When Ag6ZnGa [#225] is calculated with PBEsol, at 300 K with vibrations, the PBEsol volume at room temperature including vibrational effects is 16.51 Å³ per atom. We ran PBEsol, at 300 K with vibrations on calcite-type cadmium carbonate and found that its PBEsol volume at room temperature including vibrational effects is 11.55 Å³ per atom. When CdCO3 (R-3c) is measured, the volume is 11.39 Å³/atom (diffraction). When Zr3Ir3BeP2 [#189] is calculated with PBEsol, at 300 K with vibrations, the PBEsol volume at room temperature including vibrational effects is 14.93 Å³ per atom. We ran PBEsol, at 300 K with vibrations on TmTl7 [#225] and found that its PBEsol volume at room temperature including vibrational effects is 27.42 Å³ per atom.